First-principles data

Q: What does r2SCAN meta-GGA give for ThMn2Ga3 (#191)?
A: The formation energy is -0.4 eV per atom.

Task: estimate the r2SCAN+D4 result for InGaO3 (#161) (remark: doubtful: it includes the strain energy of another functional's geometry).
Answer: formation energy -2.0 eV per atom

Task: estimate the r2SCAN meta-GGA result for Ca2Pd3Be (#166).
Answer: formation energy -0.6 eV per atom

Task: estimate the r2SCAN meta-GGA result for Cs2PdCl2F4 (#139).
Answer: formation energy -2.0 eV per atom

Q: What does r2SCAN meta-GGA give for SrGeOSe2 (#19)?
A: The formation energy is -1.6 eV per atom.

Q: What does r2SCAN meta-GGA give for ZnBe(SeCN)4 (#4)?
A: The formation energy is 0.1 eV per atom.

Task: estimate the r2SCAN+rVV10 result for ThGeSe (#139).
Answer: formation energy -1.5 eV per atom

Task: estimate the r2SCAN meta-GGA result for LaFe2H7 (#51).
Answer: formation energy -0.2 eV per atom

Task: estimate the r2SCAN meta-GGA result for YAlF6 (R-3).
Answer: formation energy -4.1 eV per atom

Task: estimate the LAK result for B2 AlIr (Pm-3m).
Answer: formation energy -1.1 eV per atom
As measured, it has a formation enthalpy of -185 kJ/mol, or -0.961 eV per atom (by direct synthesis calorimetry).

Task: estimate the r2SCAN+rVV10 result for Rb2SnBr2Cl2 (#139).
Answer: formation energy -1.7 eV per atom

Q: What does r2SCAN+U give for RbCoO2 (I-42d)?
A: The formation energy is -1.4 eV per atom.

Task: estimate the PET-MAD-S 1.6 (machine-learned potential) result for LiGe2N3 (#36).
Answer: formation energy -0.5 eV per atom

Q: What does HSE06 hybrid DFT give for tin tungstate (#13)?
A: The formation energy is -1.8 eV per atom.
In the lab, SnWO4 (phase not stated) shows a formation enthalpy of -1163 kJ/mol (298 K).

Q: What does r2SCAN meta-GGA give for Nb2Co2GaSb (#115)?
A: The formation energy is -0.4 eV per atom.

Task: estimate the HSE06 hybrid DFT result for Na3LuTiO5 (#1).
Answer: formation energy -2.6 eV per atom

Q: What does DFT (PBEsol) give for CoCuAl3 (#156)?
A: The formation energy is -0.4 eV per atom.

Task: estimate the PET-OMat-S (machine-learned potential) result for half-Heusler TiNiGe (F-43m).
Answer: formation energy -0.7 eV per atom

Task: estimate the DFT-LDA result for an ultrathin sheet of ordered W0.5Mo0.5SeTe (#6) (1 layer) (remark: doubtful: it includes the strain energy of another functional's geometry).
Answer: formation energy -0.3 eV per atom

Q: What does r2SCAN+D4 give for S4I (#4)?
A: The formation energy is 0.0 eV per atom.

Q: What does r2SCAN meta-GGA give for TlOsF6 (#148)?
A: The formation energy is -2.1 eV per atom.

Task: estimate the DFT-LDA result for C15 CaAl2 (#227).
Answer: formation energy -0.4 eV per atom
Measurements on it find a formation enthalpy of -100 kJ/mol.

Q: What does PBE0 give for KSbF6 (R-3)?
A: The formation energy is -2.7 eV per atom.

Task: estimate the r2SCAN meta-GGA result for Ba16Re6O37 (#12).
Answer: formation energy -2.6 eV per atom